Values from experiment

GaV4Se8 (cubic lacunar spinel, F-43m, 52 atoms per cell, powder, 300 K, x-ray diffraction) by measurement -> unit cell volume 1043 Å³
Pd5HgSe (P4/mmm, 7 atoms per cell, powder XRD) by measurement -> unit cell volume 113.4 Å³
KEuS2 (R-3m, hexagonal axes, Z = 3, 302 K, diffraction) by measurement -> unit cell volume 317.4 Å³
Na2ZnGe (Cmcm, Z = 4, 167 K, diffraction) by measurement -> unit cell volume 375.1 Å³